Calculated properties

According to PET-OMat-S (machine-learned potential), a (110)-oriented surface of anti-PbCl2-type Rb2Te (9.4 Å film) has a specific surface energy of 0.16 J/m2. At the r2SCAN level, a (100)-oriented surface of Ge3SrZn4 in P4/mmm, tetragonal (Zn2Ge2 termination above SrZn2Ge) shows an electron work function of 4.63 eV. At the SCAN level, F6HfNb in Fm-3m, cubic (remark: doubtful: a missing or small moment may come from starting with too little spin, or none) shows a calculated energy gap of 0.00 eV. According to r2SCAN, CuLi8N3 in C2/m, monoclinic has a ⟨V_Bader⟩(Li) of 3.5 Å^3, a ⟨V_Bader⟩(Cu) of 22.5 Å^3 and a ⟨V_Bader⟩(N) of 26.1 Å^3. According to r²SCAN with HSE06 band edges, lanthanum at the strontium position in Mg2N2Sr in P-3m1, trigonal (in the growth that favours it most) (remark: further charges may be stable) has a defect formation energy at the valence band maximum (q = +1) of -1.37 eV, a defect formation energy at the valence band maximum (q = -1) of 4.68 eV and a defect formation energy at the valence band maximum (q = -2) of 8.12 eV. At the r2SCAN level, S3Sc3Se in I4132, cubic shows a calculated energy gap of 0.00 eV. According to PET-OMat-S (machine-learned potential), N3WZr2 in P-3m1, trigonal has an elastic stiffness constant C44 of 179.6 GPa, a polycrystalline Poisson's ratio ν (Hill average) of 0.340, a longitudinal wave velocity of the polycrystalline aggregate of 6.396 km/s, a shear sound speed (polycrystalline) of 3.149 km/s and an elastic-constant Debye temperature TD of 467.4 K. At the r²SCAN + spin-orbit coupling level, conduction-band electrons in Ag2O4ScY in P-3m1, trigonal shows a 300 K Seebeck coefficient when doped to 1e+18 carriers per cubic centimeter of -451 uV/K, a 300 K Seebeck coefficient when doped to 1e+19 carriers per cubic centimeter of -257 uV/K and a 300 K Seebeck coefficient when doped to 1e+20 carriers per cubic centimeter of -96 uV/K. At the HSE06 level, nitrogen at the oxygen position in alpha-B6O shows a (0/-) acceptor level above the valence band of 1.42 eV and a (0/-) acceptor level below the conduction band of 1.39 eV. At the r²SCAN+D3(BJ)-ATM level, K3Na3SbAs2H3 in R3 (remark: doubtful: it includes the strain energy of another functional's geometry) shows a formation enthalpy of -0.42 eV atom⁻¹. According to r2SCAN, AlCu2GaS2Se2 in C2, monoclinic has a static k value of 9.5. At the r2SCAN level, Ga3Ni7Zn2 in Fmmm, orthorhombic shows a 3d-projected local density of states at the Fermi level per eV per nickel atom of 0.51, a 3d-projected local density of states at the Fermi level per eV per zinc atom of 0.010, a 4s-projected local density of states at the Fermi level per eV per gallium atom of 0.040 and a 4p-projected local density of states at the Fermi level per eV per gallium atom of 0.27. At the r²SCAN+rVV10 level, C14H9NOS in P21 shows a conduction-band effective mass of 12.00 mₑ. At the r²SCAN with hybrid band edges level, the Y0.6La0.4O1.5/GaN interface (remark: a learned potential made the glass) shows a valence band offset (hole barrier) of 0.632 eV. At the MEAM (force field) level, fct CoPt shows a volume per atom of 13.5 Å³ per atom. As measured, CoPt (P4/mmm) has a volume of 13.34 Å³/atom (diffraction). According to r2SCAN, Mg2N4SiSn in I-42m, tetragonal (remark: signs depend on the cell's orientation) has a piezo coefficient d14 of -6.0 pC/N and a piezo coefficient d36 of -3.6 pC/N. According to r²SCAN+rVV10, Rb2Sb2Se6U in C2/m, monoclinic has a b-axis hole mass mh,b of 3.8 mₑ and a hole effective mass at 7° from the a axis of 7.9 mₑ. According to r²SCAN+U, AlMnO5Y in Pbam, orthorhombic has a formation enthalpy of -3.08 eV atom⁻¹. At the r2SCAN level, B2Co2RhY in Cmmm, orthorhombic shows an average Bader charge of Y of 1.67 e, an average Bader charge of Co of -0.14 e, an average Bader charge of Rh of -0.63 e and an average Bader charge of B of -0.38 e. At the r²SCAN+rVV10 level, Pt3Rb2Se6U in Fmmm, orthorhombic shows an elastic constant C11 of 66.1 GPa, an elastic constant C12 of 14.2 GPa, an elastic constant C13 of 34.1 GPa, an elastic constant C22 of 28.6 GPa, an elastic constant C23 of 14.1 GPa and an elastic constant C33 of 66.7 GPa. At the r2SCAN level, YFeSi3 in I4mm shows a bulk modulus B of 128 GPa. According to r2SCAN, K2LiAlH6 in R-3m has an elastic constant C11 of 63.8 GPa, an elastic constant C12 of 14.9 GPa, an elastic constant C13 of 6.2 GPa, an elastic constant C33 of 74.2 GPa, an elastic constant C44 of 20.6 GPa and an elastic constant C14 of 0.7 GPa. According to r2SCAN, the (103) surface of SrHfPt in P4/nmm (ending in Sr over HfPt) has a specific surface energy of 0.92 J/m2. At the r²SCAN+U level, Ca3Cr2Ti3O12 in Ia-3d (at 300 K) shows a cutoff frequency for 50% of the phonon heat transport of 59 1/cm and a cutoff frequency for 90% of the phonon heat transport of 165 1/cm.